| Compound | Symmetry | Case | experimental value | Theory | Result |
|---|---|---|---|---|---|
| Ga2O3 | Cmc2_1, No. 36 | - | - | r2SCAN shifted to the HSE06 gap | E_onset (direct absorption, α = 1/μm) 4.43 eV; theoretical offset of the absorption onset above the band gap 0.08 eV; E_onset (direct absorption, α = 10/μm) 5.36 eV; direct absorption coefficient at 589 nm 0.00 per μm; ideal solar conversion efficiency of a 0.5 micron thick PV cell without phonon-assisted absorption 0.0 % |
| Sr4Bi3 | I-43d | - | volume = 36.81 Å³/atom (diffraction) | r2SCAN+rVV10 | volume 36.8 Å^3/atom |
| F6SiSr | Fm-3m, No. 225 | - | - | r²SCAN | rigidity modulus 22 GPa; tensile modulus 59 GPa |
| NP3S4Sc8 | R-3m, No. 166 | - | - | r²SCAN | formation energy -1.94 eV/atom |
| Ca2CoCuN2 | Pmmm, No. 47 | at 600 kelvin | - | r²SCAN | median speed of the phonons responsible for heat conduction along the easiest heat-flow direction 4.4 km/s; median lifetime of heat-carrying phonons along the direction of highest thermal conductivity 2.5 ps |
| Ni2Zn3Zr2 | C2/m, No. 12 | - | - | r²SCAN | magnitude of the Ni quadrupole coupling constant 14.3 MHz; highest NQR transition frequency for Ni 7.19 MHz |
| B3N3Cl6 | R3 | - | - | r2SCAN+rVV10 shifted to the HSE06 gap | refractive index perpendicular to the c axis at 589 nm 1.85; refractive index along the c axis at 589 nm 1.58 |
| Cm2O3 | P-3m1, No. 164 | - | - | r²SCAN | volume 15.0 Å^3/atom |